Crystal  Space group  Theory  Result  observed
otavite (cadmium(II) carbonate)  -  PBE0, Reuss's bound, as under hydrostatic pressure  bulk elastic modulus 95 GPa  bulk modulus 97 GPa (calcite structure, powder, 300 K, high-pressure energy-dispersive XRD)
Sc2WFe3  P6_3/mmc  r2SCAN  CIELAB lightness L* 78; redness (a*) 1; CIELAB yellow-blue coordinate b* 4; metric chroma C*_ab 4  -